Calculated properties

When unstrained Al2SiO5 (P-1) is measured, the volume is 9.19 Å³/atom (diffraction). Calculations on kyanite (Al2SiO5) [P-1] (-1.6% uniaxial strain along [100]) with PBEsol yield a volume per atom of 9.2 Å³/atom.